V3Sn2Se2 (C2) / r²SCAN / maximum atomic magnetic moment μ_max: 1.76 μB / magnetization: 0.00 T / energy of the lowest non-ferromagnetic order relative to the ferromagnetic state: -105 meV per magnetic atom
CrPO4 (Imma) / r²SCAN+U+rVV10 / maximum atomic magnetic moment μ_max: 2.44 μB / magnetization: 0.00 T / energy of the lowest non-ferromagnetic order relative to the ferromagnetic state: -8 meV per magnetic atom; vs observed: CrPO4 (Cmcm): ordered moment 2.55 μB (for Cr, 5 K, powder neutron diffraction)